Simulation summary

Crystal  Symmetry  System  Functional  Remark  Result  measured
trigonal Na2OsCdH6  P-3m1, no. 164  -  r2SCAN  -  computed band gap 2.32 eV  -
NiAs-type cobalt arsenide  -  -  r2SCAN+rVV10  -  volume per atom 13.3 A^3/atom  CoAs (Cmcm): volume 13.43 Å³/atom (diffraction)
monoclinic C4H7LiO2  P21/c, no. 14  -  r2SCAN+rVV10  -  mh* (∥ b) 20 m_0; hole band mass in a direction inclined at 4° to [001] 21 m_0  -
hexagonal Pt3TeO8  P63mc, no. 186  -  HSE06  -  computed minimum direct energy gap 1.57 eV; computed band gap including spin-orbit coupling 1.41 eV; computed direct gap Eg,dir with spin-orbit coupling included 1.57 eV  -
monoclinic FeAu2  C2/m, no. 12  -  r2SCAN  -  maximum integrated spin magnetization within an atomic sphere 3.14 Bohr magnetons  -
LaZn5(10-10) (P6/mmm)/MoN(10-11) (P63mc)  -  -  r2SCAN+rVV10  -  work of separation 2.67 J/m²; minimum interfacial distance 2.16 angstrom; contact potential difference Φ(LaZn5) − Φ(MoN) -0.64 eV  -
Ga substituting for Ge or Si at the NiSi0.5Ge0.5(10-1)/Si0.5Ge0.5(111) interface  -  1.88 × 10¹⁴ atoms per square centimeter  HSE06  an idealized interface; the same calculation in r2SCAN failed its lab check  ΔE (substituting for Si in bulk Si0.5Ge0.5, relative to the main interface site) 1.12 eV; energy on the Si site in the third Si0.5Ge0.5 atomic layer relative to the main interface site 0.94 eV; E(Si site, 1st atomic layer of NiSi0.5Ge0.5) − E(main interface site) 0.00 eV; E(Ge site, 2nd NiSi0.5Ge0.5 atomic layer) − E(main interface site) 0.15 eV; ΔE (substituting for Ge in bulk NiSi0.5Ge0.5, relative to the main interface site) 0.28 eV  -
trigonal RbNiAsF6  P3, no. 143  -  r2SCAN+U  -  Ni magnetic moment 1.72 Bohr magnetons  -
Sr2Bi2O2S3  C2/m  -  r2SCAN shifted to the HSE06 gap + SOC  -  computed energy difference ΔE (absorption onset minus band gap) 0.11 eV; limiting efficiency of a 0.5-micrometre-thick solar cell based on the direct absorption spectrum 25.7 %  -
CdI2-type hafnium diselenide  -  Hf vacancy defect  r2SCAN+rVV10 with HSE06 band edges  -  transition level (+2/0) above Ev 0.10 eV; transition level (+2/0) below Ec 1.06 eV; transition level (0/-2) above Ev 0.53 eV; transition level (0/-2) below Ec 0.63 eV  -
tetragonal Ba4Ti3O10  I4/mmm, no. 139  -  PBEsol  -  volume per atom 13.5 A^3/atom  -
rhombohedral Ta2BeNb3  R-3m, no. 166  -  r2SCAN  -  electronic density of states near the Fermi level (within about 0.2 eV) 0.854 states/eV per atom  -